{"compound": "LaMg3N3", "space_group": "C2/m", "method": "PET-MAD, harmonic, on a structure that the potential relaxed and DFT didn't", "MLIP ratio of the top to the bottom of the first phonon gap (1 if gapless)": 1, "MLIP zero-point energy E_ZPE [meV per atom]": 63.7, "S_vib (298 K, MLIP) [J/(mol K)]": 133.0}
{"compound": "Li7Pb2", "space_group": "P-3m1", "method": "DFT (r2SCAN)", "energy above hull (E_hull) [meV per atom]": 0.0, "crystal binding energy relative to isolated atoms [eV/atom]": 2.23, "DOS(EF) [per eV per atom]": 0.22, "Sommerfeld constant without mass enhancement [mJ/(mol K²)]": 4.59, "mass per unit volume [g/cm³]": 4.63, "formation energy with SOC [eV/atom]": -0.398, "experiment": "Li7Pb2 (hexagonal, P321): density = 4.59 g/cm³ (X-ray density, X-ray diffraction)"}
{"compound": "W2MoAl", "space_group": "P4_2/mmc", "method": "DFT (r2SCAN)", "energy above hull (E_hull) [meV per atom]": 19, "crystal binding energy relative to isolated atoms [eV/atom]": 6.43, "DOS(EF) [per eV per atom]": 0.40, "Sommerfeld constant without mass enhancement [mJ/(mol K²)]": 3.76, "mass per unit volume [g/cm³]": 13.32, "formation energy with SOC [eV/atom]": -0.124}
{"compound": "Ag2Ga2TeS3", "space_group": "C2", "method": "r2SCAN, harmonic, at constant volume", "r²SCAN-calculated harmonic lattice heat capacity Cv at 298 K [J/(mol K)]": 185.6}
{"compound": "CaNi2LiZn2", "space_group": "P-3m1", "method": "PBEsol+DMFT", "Sommerfeld constant [mJ/(mol K²)]": 7.422}
{"compound": "TiAgCo4", "space_group": "F-43m", "method": "PBEsol+DMFT", "Sommerfeld constant [mJ/(mol K²)]": 78.72}
{"compound": "ZrMnSi2", "space_group": "Immm", "method": "DFT (r2SCAN)", "energy above hull (E_hull) [meV per atom]": 8, "crystal binding energy relative to isolated atoms [eV/atom]": 5.21, "DOS(EF) [per eV per atom]": 0.36, "Sommerfeld constant without mass enhancement [mJ/(mol K²)]": 3.36, "mass per unit volume [g/cm³]": 5.67}
{"compound": "LaPt3In3", "space_group": "P6_3/m", "method": "DFT (r2SCAN)", "energy above hull (E_hull) [meV per atom]": 92, "crystal binding energy relative to isolated atoms [eV/atom]": 4.78, "DOS(EF) [per eV per atom]": 0.50, "Sommerfeld constant without mass enhancement [mJ/(mol K²)]": 8.19, "mass per unit volume [g/cm³]": 10.98, "formation energy with SOC [eV/atom]": -0.728}
{"compound": "Mg2CoIr5B2", "space_group": "P4/mbm", "method": "DFT (r2SCAN)", "energy above hull (E_hull) [meV per atom]": 0.0, "crystal binding energy relative to isolated atoms [eV/atom]": 6.05, "DOS(EF) [per eV per atom]": 0.35, "Sommerfeld constant without mass enhancement [mJ/(mol K²)]": 8.1, "mass per unit volume [g/cm³]": 14.16, "formation energy with SOC [eV/atom]": -0.415}
{"compound": "YAl2", "space_group": "P6_3/mmc", "method": "DFT (r2SCAN)", "energy above hull (E_hull) [meV per atom]": 16, "crystal binding energy relative to isolated atoms [eV/atom]": 4.33, "DOS(EF) [per eV per atom]": 0.60, "Sommerfeld constant without mass enhancement [mJ/(mol K²)]": 4.20, "mass per unit volume [g/cm³]": 3.91, "experiment": "YAl2 (Fd-3m): Sommerfeld coefficient = 5.46 mJ/(mol K²) (from the low-temperature heat capacity, on a polycrystal), density = 3.933 g/cm³ (X-ray density)"}
{"compound": "TiW3O8", "space_group": "P2", "method": "PBEsol+DMFT", "Sommerfeld constant [mJ/(mol K²)]": 14.40}
{"compound": "Nb4ZnSnC2", "space_group": "P-6m2", "method": "PBEsol+DMFT", "Sommerfeld constant [mJ/(mol K²)]": 11.520}